[r2SCAN] Pd4CuAl in C2/m, #12: atomic volume = 14 Å^3/atom
[r2SCAN] Rb2SnH5F in I4mm: atomic volume = 18 Å^3/atom
[PET-MAD-S 1.6 (machine-learned potential)] Cd2ZnSb2 in P3m1: atomic volume = 26 Å^3/atom
[Stillinger-Weber (force field)] Cd4Hg2S3TeSe2 in Cm, -1.2% biaxial strain in the (001) plane: atomic volume = 27 Å^3/atom
[r²SCAN+rVV10] As2Te2S in P-1, #2: atomic volume = 30 Å^3/atom
[r2SCAN] Ca2MgTeO6 in C2/m, #12: atomic volume = 12 Å^3/atom
[optB88-vdW] HfTe2 in P6_3mc, #186, biaxial ε_∥ = +2%, (0001) plane: atomic volume = 33 Å^3/atom
[HSE06] Pb2Ge3C in Cm, #8, under 2 GPa: atomic volume = 23 Å^3/atom
[rev-vdW-DF2] Pb3Cd2S5 in R3m, #160: atomic volume = 27 Å^3/atom
[r2SCAN] Ni14IrPt in Amm2, #38: atomic volume = 11 Å^3/atom
[r2SCAN] ordered Ba0.5Sr0.5LaAu4 in Immm, #71: atomic volume = 26 Å^3/atom
[rev-vdW-DF2] FeNiTe in P-3m1, #164: atomic volume = 18 Å^3/atom
[r²SCAN+U] CaCuO2 in I4_1/amd, #141: atomic volume = 11 Å^3/atom
[r²SCAN+U+rVV10] KTl2CrBr6 in R-3, #148: atomic volume = 32 Å^3/atom
[r²SCAN+U] Rb13Fe17O32 in P1, #1: atomic volume = 17 Å^3/atom
[r2SCAN] BeZnO2 in I-42d, #122: atomic volume = 9 Å^3/atom
[HSE06] ordered Si0.5Ge0.125Sn0.375 in Pmm2, #25: atomic volume = 25 Å^3/atom
[r²SCAN+SOC] HfAuCu4 in F-43m, #216, under 8 GPa: atomic volume = 13 Å^3/atom
[r²SCAN+rVV10] SnBiSb2 in P4/mmm, #123: atomic volume = 30 Å^3/atom
[r2SCAN] V6MoFe5 in Immm, #71: atomic volume = 13 Å^3/atom
[HSE12] ZrFe2Sb in P6_3/mmc, #194 (remark: not the ground state): atomic volume = 18 Å^3/atom
[rev-vdW-DF2] LaZrN2 in R-3m, #166: atomic volume = 15 Å^3/atom
[rVV10] Bi2GaSbTe6 in Pm, #6, Pm atomic arrangement with 50% mixed pairs: atomic volume = 34 Å^3/atom
[vdW-DF3-opt1] Sc2Rh6B in Fm-3m, #225: atomic volume = 14 Å^3/atom
[MACE-MPA-0 (a learned potential that was trained on PBE), at its own relaxed structure and not DFT's] rutile-type ZnF2: atomic volume = 12 Å^3/atom; vs expt.: volume = 11.55 Å³/atom (diffraction)
[r2SCAN] GdScAu2Ge2 in P3m1, #156: atomic volume = 20 Å^3/atom
[r2SCAN] SrCaVO3 in P2/m, #10, (1,1) superlattice (remark: not the ground state): atomic volume = 13 Å^3/atom
[r2SCAN] Ti4N3 in Cmmm, #65: atomic volume = 11 Å^3/atom
[PBEsol+D3(BJ)] HgGaSbSe in R3m, #160: atomic volume = 28 Å^3/atom
[SOGGA] Mg2Hg4Se5S in Cm, #8: atomic volume = 27 Å^3/atom
[r²SCAN+rVV10] BaSr2PbTe4 in Pmm2: atomic volume = 38 Å^3/atom
[r2SCAN] AlSnSbO6 in P-31c, #163: atomic volume = 11 Å^3/atom